Within r²SCAN, RuV2 (C2/m, monoclinic) is found to have an energy above the convex hull of 47 meV per atom, an energy of cohesion of 5.54 eV atom⁻¹, a N(E_F) of 0.69 per eV per atom, a band-structure Sommerfeld coefficient γ_band of 4.89 mJ/(mol K²) and a mass density of 8.50 g cm⁻³. Within r²SCAN+rVV10, GeSb (C2/m) is found to have a constant-volume heat capacity at 50 K of 19.2 J/(mol K), a constant-volume heat capacity at 100 K of 34.4 J/(mol K), a constant-volume heat capacity at 200 K of 44.8 J/(mol K), a constant-volume heat capacity at 298 K of 47.4 J/(mol K), a constant-volume heat capacity at 600 K of 49.2 J/(mol K) and a constant-volume heat capacity at 1000 K of 49.6 J/(mol K). In the lab, VSr2O4 (I4/mmm) shows a heat capacity of 158 J/(mol K) (280.4 K, quoted from the authors' unpublished work). Within r²SCAN+U, VSr2O4 (P21/c, monoclinic) is found to have a constant-volume heat capacity at 50 K of 31.5 J/(mol K), a constant-volume heat capacity at 100 K of 76.3 J/(mol K), a constant-volume heat capacity at 200 K of 121.8 J/(mol K), a constant-volume heat capacity at 298 K of 142.1 J/(mol K), a constant-volume heat capacity at 600 K of 164.5 J/(mol K) and a constant-volume heat capacity at 1000 K of 170.8 J/(mol K). Within r²SCAN, Pd8SnSb2 (Cm) is found to have an energy above the convex hull of 32 meV per atom, an energy of cohesion of 4.18 eV atom⁻¹, a N(E_F) of 0.37 per eV per atom, a band-structure Sommerfeld coefficient γ_band of 9.5 mJ/(mol K²), a mass density of 10.87 g cm⁻³ and a formation energy per atom including spin-orbit coupling of -0.429 eV atom⁻¹. U3CuO10 (P-1, triclinic) was studied in r²SCAN, where its constant-volume heat capacity at 50 K equals 57 J/(mol K), its constant-volume heat capacity at 100 K equals 140 J/(mol K), its constant-volume heat capacity at 200 K equals 235 J/(mol K), its constant-volume heat capacity at 298 K equals 280 J/(mol K), its constant-volume heat capacity at 600 K equals 326 J/(mol K) and its constant-volume heat capacity at 1000 K equals 340 J/(mol K). Pd8Ti2P (Immm, orthorhombic) was studied in r²SCAN, where its energy above the convex hull equals 41 meV per atom, its energy of cohesion equals 4.73 eV atom⁻¹, its N(E_F) equals 0.31 per eV per atom, its band-structure Sommerfeld coefficient γ_band equals 7.9 mJ/(mol K²) and its mass density equals 9.85 g cm⁻³. Fe2Te3S (Pm, monoclinic) was studied in r²SCAN, where its energy above the convex hull equals 127 meV per atom, its energy of cohesion equals 3.28 eV atom⁻¹, its N(E_F) equals 0.59 per eV per atom, its band-structure Sommerfeld coefficient γ_band equals 8.40 mJ/(mol K²), its mass density equals 6.23 g cm⁻³ and its formation energy per atom including spin-orbit coupling equals -0.101 eV atom⁻¹. Pt12RuFe3 (P4/mmm, tetragonal) was studied in r²SCAN, where its energy above the convex hull equals 22 meV per atom, its energy of cohesion equals 5.75 eV atom⁻¹, its N(E_F) equals 0.77 per eV per atom, its band-structure Sommerfeld coefficient γ_band equals 29.0 mJ/(mol K²), its mass density equals 18.37 g cm⁻³ and its formation energy per atom including spin-orbit coupling equals -0.201 eV atom⁻¹. Bi3Sc4Ca2O2 (I4/mmm, tetragonal) was studied in r²SCAN, where its energy above the convex hull equals 59 meV per atom, its energy of cohesion equals 4.70 eV atom⁻¹, its N(E_F) equals 0.33 per eV per atom, its band-structure Sommerfeld coefficient γ_band equals 8.6 mJ/(mol K²), its mass density equals 6.24 g cm⁻³ and its formation energy per atom including spin-orbit coupling equals -1.693 eV atom⁻¹. Within r²SCAN+rVV10, CoNiTe2 (Ibam, orthorhombic) is found to have an energy above the convex hull of 113 meV per atom, an energy of cohesion of 3.81 eV atom⁻¹, a N(E_F) of 0.54 per eV per atom, a band-structure Sommerfeld coefficient γ_band of 5.04 mJ/(mol K²), a mass density of 7.21 g cm⁻³ and a formation energy per atom including spin-orbit coupling of -0.074 eV atom⁻¹. Within r²SCAN, AuPd4Rh (C2/m, monoclinic) is found to have an energy above the convex hull of 68 meV per atom, an energy of cohesion of 4.18 eV atom⁻¹, a N(E_F) of 0.97 per eV per atom, a band-structure Sommerfeld coefficient γ_band of 13.68 mJ/(mol K²), a mass density of 13.18 g cm⁻³ and a formation energy per atom including spin-orbit coupling of 0.025 eV atom⁻¹. Au6Pd5Cr (Immm, orthorhombic) was studied in r²SCAN, where its energy above the convex hull equals 11 meV per atom, its energy of cohesion equals 3.83 eV atom⁻¹, its N(E_F) equals 0.46 per eV per atom, its band-structure Sommerfeld coefficient γ_band equals 13.0 mJ/(mol K²), its mass density equals 15.12 g cm⁻³ and its formation energy per atom including spin-orbit coupling equals -0.135 eV atom⁻¹. TiHfSe2Te2 (P2/m, monoclinic) was studied in PBEsol+DMFT, where its electronic specific heat coefficient equals 3.498 mJ/(mol K²). Au2PtCa (P4/mmm, tetragonal) was studied in r²SCAN, where its energy above the convex hull equals 99 meV per atom, its energy of cohesion equals 4.26 eV atom⁻¹, its N(E_F) equals 0.16 per eV per atom, its band-structure Sommerfeld coefficient γ_band equals 1.56 mJ/(mol K²), its mass density equals 14.29 g cm⁻³ and its formation energy per atom including spin-orbit coupling equals -0.595 eV atom⁻¹. Within r²SCAN, SrBOF3 (P21/c, monoclinic) is found to have a constant-volume heat capacity at 50 K of 21.6 J/(mol K), a constant-volume heat capacity at 100 K of 52.2 J/(mol K), a constant-volume heat capacity at 200 K of 86.4 J/(mol K), a constant-volume heat capacity at 298 K of 105.6 J/(mol K), a constant-volume heat capacity at 600 K of 132.6 J/(mol K) and a constant-volume heat capacity at 1000 K of 142.8 J/(mol K). In experiments on NbAs (I41md), the Sommerfeld coefficient is 0.09 mJ/(mol K²) (below 7 K, by thermal relaxation calorimetry, on three single crystals together). In experiments on NbAs (tetragonal, I41md), the density is 7.93 g/cm³. NbAs (P63/mmc, hexagonal) was studied in r²SCAN, where its energy above the convex hull equals 77 meV per atom, its energy of cohesion equals 5.37 eV atom⁻¹, its N(E_F) equals 0.45 per eV per atom, its band-structure Sommerfeld coefficient γ_band equals 2.12 mJ/(mol K²) and its mass density equals 7.93 g cm⁻³. scheelite-type RuKO4 was studied in r²SCAN, where its S_vib(50 K) equals 23.4 J/(mol K), its S_vib(100 K) equals 63.0 J/(mol K), its S_vib(200 K) equals 124.8 J/(mol K), its S_vib(298 K) equals 168.6 J/(mol K), its S_vib(600 K) equals 258.6 J/(mol K) and its S_vib(1000 K) equals 331.2 J/(mol K). Pt2Y6S (P21/c, monoclinic) was studied in r²SCAN, where its energy above the convex hull equals 34 meV per atom, its energy of cohesion equals 5.48 eV atom⁻¹, its N(E_F) equals 0.82 per eV per atom, its band-structure Sommerfeld coefficient γ_band equals 17.46 mJ/(mol K²), its mass density equals 6.68 g cm⁻³ and its formation energy per atom including spin-orbit coupling equals -1.136 eV atom⁻¹. As measured, CoSi2 (Fm-3m) has a Sommerfeld coefficient of 3.69 mJ/(mol K²) (low-temperature specific heat). Within PBEsol+DMFT, CoSi2 (I4/mcm) is found to have an electronic specific heat coefficient of 2.856 mJ/(mol K²). Within r²SCAN, Al5AuNiLa (Imm2, orthorhombic) is found to have an energy above the convex hull of 56 meV per atom, an energy of cohesion of 4.34 eV atom⁻¹, a N(E_F) of 0.29 per eV per atom, a band-structure Sommerfeld coefficient γ_band of 5.44 mJ/(mol K²), a mass density of 6.05 g cm⁻³ and a formation energy per atom including spin-orbit coupling of -0.611 eV atom⁻¹. Within r²SCAN, GaFe4Y (F-43m, cubic) is found to have an energy above the convex hull of 252 meV per atom, an energy of cohesion of 4.27 eV atom⁻¹, a N(E_F) of 0.67 per eV per atom, a band-structure Sommerfeld coefficient γ_band of 9.42 mJ/(mol K²) and a mass density of 7.02 g cm⁻³. Within r²SCAN, SnGa3Ni4Ba2 (P-4m2, tetragonal) is found to have an energy above the convex hull of 205 meV per atom, an energy of cohesion of 3.74 eV atom⁻¹, a N(E_F) of 0.61 per eV per atom, a band-structure Sommerfeld coefficient γ_band of 14.5 mJ/(mol K²), a mass density of 7.00 g cm⁻³ and a formation energy per atom including spin-orbit coupling of -0.296 eV atom⁻¹. Tl2InSe3 (C2/c) was studied in r²SCAN+rVV10, where its energy above the convex hull equals 65 meV per atom, its energy of cohesion equals 3.08 eV atom⁻¹, its N(E_F) equals 0.31 per eV per atom, its band-structure Sommerfeld coefficient γ_band equals 4.44 mJ/(mol K²), its mass density equals 7.72 g cm⁻³ and its formation energy per atom including spin-orbit coupling equals -0.466 eV atom⁻¹. Cu6BiSe6 (Pnma, orthorhombic) was studied in r²SCAN, where its energy above the convex hull equals 28 meV per atom, its energy of cohesion equals 3.35 eV atom⁻¹, its N(E_F) equals 0.29 per eV per atom, its band-structure Sommerfeld coefficient γ_band equals 8.8 mJ/(mol K²), its mass density equals 6.81 g cm⁻³ and its formation energy per atom including spin-orbit coupling equals -0.197 eV atom⁻¹. As measured, Cu2O (Pn-3m) has a standard entropy of 92.9 J/(mol K) (cubic, 298 K). cuprite (Cu2O) was studied in r²SCAN, where its S_vib(50 K) equals 17.1 J/(mol K), its S_vib(100 K) equals 40.5 J/(mol K), its S_vib(200 K) equals 72.9 J/(mol K), its S_vib(298 K) equals 95.7 J/(mol K), its S_vib(600 K) equals 142.5 J/(mol K) and its S_vib(1000 K) equals 179.1 J/(mol K). a-Zr–Ti–Si (75 at.% Zr, 18 at.% Ti and 7 at.% Si) was studied in r²SCAN (remark: a learned potential made the glass; some cells are partly ordered), where its vibrational entropy (300 K) equals 4.44 k_B per atom and its zero-point vibrational energy (ZPVE) equals 27.9 meV per atom. Within PBEsol+DMFT, WNiS4 (P2/c, monoclinic) is found to have an electronic specific heat coefficient of 9.894 mJ/(mol K²). Within r²SCAN+U, AlMnBaF7 (C2/c, monoclinic) is found to have a S_vib(50 K) of 23 J/(mol K), a S_vib(100 K) of 72 J/(mol K), a S_vib(200 K) of 168 J/(mol K), a S_vib(298 K) of 245 J/(mol K), a S_vib(600 K) of 402 J/(mol K) and a S_vib(1000 K) of 526 J/(mol K). Within r²SCAN, Sn3PtSc3 (C2/m, monoclinic) is found to have an energy above the convex hull of 76 meV per atom, an energy of cohesion of 4.73 eV atom⁻¹, a N(E_F) of 0.54 per eV per atom, a band-structure Sommerfeld coefficient γ_band of 8.96 mJ/(mol K²), a mass density of 7.33 g cm⁻³ and a formation energy per atom including spin-orbit coupling of -0.791 eV atom⁻¹. Within r²SCAN, BaAu4Al8Ge (P4mm) is found to have an energy above the convex hull of 0.0 meV per atom, an energy of cohesion of 3.98 eV atom⁻¹, a N(E_F) of 0.27 per eV per atom, a band-structure Sommerfeld coefficient γ_band of 8.8 mJ/(mol K²), a mass density of 7.36 g cm⁻³ and a formation energy per atom including spin-orbit coupling of -0.563 eV atom⁻¹. When SeO2 (P42/mbc) is measured, the heat capacity is 13.937 cal/(mol K) (298 K). Within r²SCAN+rVV10, alpha-SeO2 is found to have a constant-volume heat capacity at 50 K of 12.3 J/(mol K), a constant-volume heat capacity at 100 K of 27.6 J/(mol K), a constant-volume heat capacity at 200 K of 46.2 J/(mol K), a constant-volume heat capacity at 298 K of 56.4 J/(mol K), a constant-volume heat capacity at 600 K of 68.4 J/(mol K) and a constant-volume heat capacity at 1000 K of 72.3 J/(mol K). Within r²SCAN, NiMnP (P21/m, monoclinic) is found to have an energy above the convex hull of 0.0 meV per atom, an energy of cohesion of 4.39 eV atom⁻¹, a N(E_F) of 0.38 per eV per atom, a band-structure Sommerfeld coefficient γ_band of 2.67 mJ/(mol K²) and a mass density of 6.65 g cm⁻³.